Simulation summary

Calculations on HfMn2 (P63/mmc) with r2SCAN meta-GGA yield a ΔE_f of -0.19 eV atom⁻¹. Experimentally, it has a formation enthalpy of -60.9 kJ/mol (powder, high-temperature direct synthesis calorimetry).